PBEsol+U predicts that layered lithium chromium oxide (space group R-3m, no. 166) (spins alternating (0001) planes) has a largest local magnetic moment (spin contribution) of 3.004 Bohr magnetons. Experimentally, LiCrO2 (R-3m) has an ordered moment of 2.68 μB (for Cr, neutron diffraction).
SG4 predicts that FrCdCl3 (space group Pm-3m) (+0.75% shear strain between [110] and [001]) (remark: without LO-TO splitting) has an ω$_{max}$(Γ) of 221 1/cm.
r²SCAN gives Ca$_3$ZnS$_4$ (space group P-43m, no. 215) a bulk modulus of 48 GPa.
HSE06 with spin–orbit coupling predicts that TaO2 (space group I41/a) has an undoped electrical conductivity over relaxation time at 900 K of 0.0038 ×10¹⁸ per Ω m s.